Crystal & Symmetry & Case & measured & Theory & Remark & Result \\
\hline
SrPd$_{2}$InSn & P4/nmm, no. 129 & - & - & DFT-r2SCAN & - & quadrupole coupling size (In) 29.3 MHz; highest NQR line (In) 4.88 MHz; field gradient Vzz (Sn) -0.29 ×10²¹ V/m²; field gradient's asymmetry (Sn) 0.00 \\
HfRuIrAl & F$\bar{4}$3m, no. 216 & - & - & DFT-HSE06 & - & volume 15.1 Å³/atom \\
NiAl4 & C2/c & - & - & DFT-r2SCAN & - & formation energy -0.24 eV/atom \\
CsRbAu$_{2}$ & Amm2, no. 38 & - & - & r2SCAN shifted to the HSE06 gap + SOC & - & computed onset above band gap 0.19 eV; onset of direct absorption at 10 per μm 1.23 eV; direct absorption at 589 nm 28 per μm; efficiency of an ideal solar cell 0.5 μm thick by direct absorption 2.6 % \\
La$_{6}$CrGe$_{2}$S$_{14}$ & P1, no. 1 & - & - & DFT-HSE06 & - & computed band gap 1.86 eV \\
scheelite-type lead molybdenum oxide & - & conduction-band electrons & - & r2SCAN + SOC & - & Seebeck coefficient at 600 K (doping 1e+18 per cm³) -721 μV/K; Seebeck coefficient at 600 K (doping 1e+19 per cm³) -522 μV/K; Seebeck coefficient at 600 K (doping 1e+20 per cm³) -324 μV/K; Seebeck coefficient at 600 K (doping 1e+21 per cm³) -128 μV/K \\
Ba$_{2}$GaBi$_{5}$ & I4mm, no. 107 & In atom occupying a Ga lattice site (In$_{\mathrm{Ga}}$), substituted fraction x = 1/4 & - & optB88-vdW & doubtful & density of states within about 0.4 eV of the Fermi level 0.494 states/eV per atom \\
C$_{18}$H$_{18}$Br$_{2}$N$_{2}$ & P2$_{1}$/c, no. 14 & N vacancy (V$_{\mathrm{N}}$) & - & r2SCAN+rVV10 with HSE06 band edges & Its formation energy is below zero at every Fermi level, so either the crystal takes up this defect in bulk, or a competing phase that would limit it isn't listed & zero phonon line (electron capture at charge +1) 3.14 eV; relaxation energy (electron capture at charge +1) 0.39 eV; mean phonon energy (electron capture at charge +1) 51 meV; classical barrier to nonradiative capture (electron capture at charge +1) 4.90 eV; emission peak if radiative (electron capture at charge +1) 2.76 eV; emission width at 300 K (electron capture at charge +1) 0.38 eV \\
BaSrIn$_{4}$O$_{8}$ & Pm, no. 6 & - & - & evGW0@PBEsol & - & computed band gap 3.52 eV \\
melt-quenched amorphous Ge$_{0.37}$S$_{0.33}$As$_{0.3}$ & - & - & - & r2SCAN+rVV10 & a learned potential made the glass & density 4.121 g/cm³; Young's modulus 38.388 GPa; mean coordination 3.020; mean bond length 2.392 Å; formation energy -0.070 eV/atom \\
Li$_{2}$SrThSe$_{4}$ & P2/m, no. 10 & - & - & r2SCAN+rVV10 & - & nearest neighbours (Li–Se) 2.80 Å; nearest neighbours (Th–Se) 2.87 Å; nearest neighbours (Sr–Se) 3.04 Å \\
Y$_{6}$S$_{5}$ & C2/m, no. 12 & - & - & DFT-r2SCAN & - & plasma frequency 2.77 eV; rms Fermi velocity 3.94 ×10⁵ m/s; resistivity times mean free path 27.0 ×10⁻¹⁶ Ω m²; lowest plasma frequency 2.61 eV; highest plasma frequency 2.98 eV; resistivity times mean free path along best axis 24.3 ×10⁻¹⁶ Ω m² \\
Pr$_{2}$NdPmN$_{4}$ & P2/m, no. 10 & - & - & DFT-r2SCAN & - & electron density of states mass 0.34 m_e; effective density of conduction states at 300 K 5e+18 per cm³; distance to the next conduction band 0.00 eV; hole mass 0.48 m_e; hole density of states mass 1.3 m_e; effective density of valence states at 300 K 3.5e+19 per cm³ \\
AgReCl6 & R-3 & - & - & DFT-r2SCAN & - & sizes of spin moments (with spin-orbit coupling, Re) 1.22 μB; net spin moment (with spin-orbit coupling) 1.94 μB per formula unit \\
BaFe$_{2}$(PO$_{4}$)$_{2}$ & P1, no. 1 & at 300 kelvin & - & r2SCAN+U & - & median free path (heat carriers) 12 nm; median speed (heat carriers) 2.6 km/s; median lifetime (heat carriers) 4.8 ps \\
MgHg$_{3}$SeTe$_{3}$ & R3m, no. 160 & (0001) in-plane biaxial strain of +1.6% & - & PET-OMat-S (machine-learned potential) & - & lowest optical phonon at the zone centre (negative if imaginary) 18.05 cm⁻¹ \\
Eu2PI & R-3m & (10-11) surface, ending in half a plane of I over Eu & - & r2SCAN+rVV10 & - & moment within spheres of topmost atoms (Eu) 6.84 μB \\
CaBiO$_{3}$ & R3, no. 146 & - & - & DFT-r2SCAN & - & vibrational free energy (50 K) 54 meV/atom; vibrational free energy (100 K) 52 meV/atom; vibrational free energy (200 K) 40 meV/atom; vibrational free energy (298 K) 20 meV/atom; vibrational free energy (600 K) -80 meV/atom; vibrational free energy (1000 K) -270 meV/atom \\
B5AsP4 & I-4m2 & - & - & r2SCAN+rVV10 & - & density 3.50 g/cm³; energy above competing phases 13 meV/atom; cohesive energy 5.28 eV/atom \\
tetragonal germanium monophosphide & - & - & GeP (C2/m): volume = 20.75 Å³/atom (90 K, diffraction) & DFT-PBEsol & - & volume 17.6 Å³/atom \\
Nd$_{4}$O$_{4}$Se$_{3}$ & Amm2, no. 38 & at 300 kelvin & - & DFT-r2SCAN & - & lattice thermal conductivity (a) 5.4 W/(m K); lattice thermal conductivity (b) 6.9 W/(m K); lattice thermal conductivity (c) 2.9 W/(m K) \\
L12 trinickel aluminide & - & - & - & r2SCAN0 & - & volume 10.9 Å³/atom \\
ZnCoF$_{6}$ & R$\bar{3}$, no. 148 & at 300 kelvin & - & r2SCAN+U & - & frequency below which heat is carried (50%) 60 cm-1; frequency below which heat is carried (90%) 130 cm-1 \\
WFeP$_{8}$ & P$\bar{3}$1c, no. 163 & - & - & DFT-r2SCAN & - & absorption of a small sphere in water (400 to 700 nm) 6.1 μm²/μm³; absorption of a small sphere in water (700 to 1350 nm) 2.3 μm²/μm³ \\
SrCu2GeS4 & P3221 & (10-10) surface, ending in S over Ge, from the bulk band edges & - & DFT-r2SCAN & - & surface electron affinity 3.40 eV \\
Co$_{2}$Pt & Cm, no. 8 & - & - & DFT-r2SCAN & - & volume 12.5 Å³/atom \\
Ir$_{5}$ZnGa$_{4}$ & P4/mmm, no. 123 & - & - & DFT-r2SCAN & - & interband ε2 (0.5 eV) 30; interband ε2 (0.75 eV) 17; interband ε2 (1 eV) 22; interband ε2 (1.25 eV) 22; interband ε2 (1.5 eV) 20; interband ε2 (2 eV) 16 \\
BaMo$_{3}$As$_{3}$ & P6$_{3}$/m, no. 176 & - & - & DFT-r2SCAN & - & nearest neighbours (Mo–As) 2.63 Å; nearest neighbours (Ba–As) 3.41 Å \\
Bi2WO4(TeO3)2 & C2/c & Te vacancy & - & r2SCAN+rVV10 with HSE06 band edges & further charges may be stable & zero phonon line (electron capture at charge 0) 2.16 eV; relaxation energy (electron capture at charge 0) 1.58 eV; mean phonon energy (electron capture at charge 0) 44 meV; lower bound on the Huang Rhys factor (electron capture at charge 0) 35.6; classical barrier to nonradiative capture (electron capture at charge 0) 0.05 eV \\
BaAgIn2Pb & I4mm & - & - & DFT-r2SCAN & - & states at Fermi level with spin-orbit coupling 0.24 per eV per atom \\
TiWNiSi3 & Amm2 & - & - & BEEF-vdW & - & formation energy -0.31 eV/atom \\
Ba$_{2}$NdInS$_{5}$ & Cmc2$_{1}$, no. 36 & - & - & DFT-HSE06 & 4f levels left out & computed band gap 2.57 eV \\